DFT-r2SCAN run on LaNi2 (C2/m) finished: density of states at the Fermi level = 0.80 per eV per atom
DFT-r2SCAN run on Fe8Al4C (Pmm2) finished: maximum local spin magnetic moment μ_spin within a sphere = 2.78 μ_B
r2SCAN+rVV10 run on LiPa2Br11 (Ibam) finished: theoretical minimum direct energy gap = 1.99 eV, theoretical band-gap energy (incl. SOC) = 1.80 eV
RPA@PBEsol run on Fe3Co (P2/m) (remark: doubtful: it includes the strain energy of another functional's geometry) finished: formation energy from the elements = -0.07 eV/atom
DFT-r2SCAN run on Co7Pt (Fm-3m) finished: volumetric mass density = 10.93 g/cc, cohesive energy = 4.83 eV/atom, Fermi-level density of states = 0.80 per eV per atom
r2SCAN+rVV10 run on GdYO2Br2 (P4mm) finished: electron density-of-states effective mass = 26 m₀, effective DOS N_c (T = 300 K) = 3.3e+21 cm^-3, gap to the next-higher conduction band in the same spin channel = 0.00 eV, m_h = 1.8 m₀, m_h* (DOS) = 1.9 m₀, hole effective density of states (Nv) at 300 K = 6.5e+19 cm^-3
DFT-r2SCAN run on Y2Pd3AlGe4 (P-4m2) finished: reflectance at a wavelength of 450 nm = 49 %, reflectance at a wavelength of 550 nm = 47 %, reflectance at a wavelength of 633 nm = 51 %, reflectance at a wavelength of 650 nm = 51 %
DFT-r2SCAN run on beta-BIBO, nonmagnetic calculation finished: theoretical VBM–CBM gap = 3.82 eV [experiment: BiB3O6 (C2): band gap 4.55 eV (single crystal)]
DFT-r2SCAN run on La(BH4)3 (Fm-3c) finished: formation energy from the elements = -0.34 eV/atom
DFT-r2SCAN run on LaMgNi2P2 (P-3m1) finished: atomic volume = 16.0 Å³/atom
DFT-PBEsol run on PdSiSe (Pca2_1), using the PdSiS cell parameters finished: theoretical VBM–CBM gap = 0.39 eV
WC run on CsRbNiF5 (Imm2) finished: net magnetization = 0.12 μB per atom
r2SCAN+rVV10 run on SrCaZnSbP (Cmc2_1) finished: stiffness coefficient c11 = 121 GPa, stiffness coefficient c12 = 26.1 GPa, stiffness coefficient c13 = 22.1 GPa, stiffness coefficient c22 = 87.3 GPa, stiffness coefficient c23 = 22.0 GPa, stiffness coefficient c33 = 67.7 GPa
r2SCAN+rVV10 shifted to the HSE06 gap run on Sn2GeF8 (C2/m) finished: direct optical absorption onset E_onset at 1 μm⁻¹ = 5.03 eV, theoretical optical absorption onset relative to E_g = 0.11 eV, direct optical absorption onset E_onset at 10 μm⁻¹ = 5.11 eV, coefficient of direct absorption for 589 nm light = 0.00 per μm, maximum theoretical PV efficiency for a 0.5-micrometer-thick absorber (direct absorption only) = 0.0 %
DFT-HSE06 run on CdBeO2 (101) (I-42d), outermost layer a half-occupied layer of O, subsurface Cd, from the bulk band edges finished: conduction band minimum below the vacuum level = 3.28 eV
DFT-r2SCAN run on Ti4CSb2P (P-3m1) finished: Drude plasma frequency = 2.99 eV, rms band velocity at the Fermi level = 2.83 ×10⁵ m/s, product of electrical resistivity ρ and carrier mean free path λ = 17.1 ×10⁻¹⁶ Ω m², minimum plasma energy ħω_p = 2.66 eV, maximum plasma frequency = 3.56 eV, product of bulk resistivity and mean free path (ρ_0λ) along the optimal axis = 13.3 ×10⁻¹⁶ Ω m²
r2SCAN+U, harmonic run on rutile MnF2 (P42/mnm) (remark: with Born charges and ε∞ in PBEsol+U) finished: frequency of the highest optical mode at Γ with LO–TO splitting = 487 cm^-1
r2SCAN+rVV10 run on ordered Hg0.5Cd0.5I (R3m) finished: energy above hull (E_hull) = 87 meV per atom, cohesive energy = 1.69 eV/atom, volumetric mass density = 6.47 g/cc, E_form (SOC) = -0.414 eV/atom
DFT-HSE06 run on Cs2PbCoBr6 (C2/m) finished: largest magnitude of the magnetisation integrated over one Co-centred atomic sphere = 2.70 μ_B
DFT-r2SCAN run on Cs2RbFe(CN)6 (P2_1/c) finished: average QTAIM charge of Cs = 0.91 e, average QTAIM charge of Rb = 0.90 e, average QTAIM charge of Fe = 1.22 e, average QTAIM charge of C = 0.82 e, average QTAIM charge of N = -1.47 e
r2SCAN+rVV10 run on matlockite-type barium hydride chloride (001) covered by monoclinic alumina(100) finished: ideal work of separation (W_sep) = 0.27 J m-2, minimum interfacial distance = 2.66 Å, interface dipole barrier = -0.10 eV
HSE06 + spin-orbit coupling run on NaBa3TaO6 (R-3c), holes (remark: The holes are so heavy that they may hop rather than move in bands, which the calculation assumes) finished: thermoelectric power at 900 K and a carrier density of 1e+18 cm⁻³ = 856 μV K⁻¹, thermoelectric power at 900 K and a carrier density of 1e+19 cm⁻³ = 658 μV K⁻¹, thermoelectric power at 900 K and a carrier density of 1e+20 cm⁻³ = 460 μV K⁻¹, thermoelectric power at 900 K and a carrier density of 1e+21 cm⁻³ = 262 μV K⁻¹
DFT (LDA) run on TiV2Ru (110) (F-43m), film thickness 8.5 Å finished: E_vac − E_F = 4.27 eV
DFT-r2SCAN run on Th7Fe3 (P63mc) finished: PDOS(E_F) of thorium 6d orbitals per eV per atom of Th = 0.75, PDOS(E_F) of thorium 5f orbitals per eV per atom of Th = 0.25, PDOS(E_F) of iron 3d orbitals per eV per atom of Fe = 0.70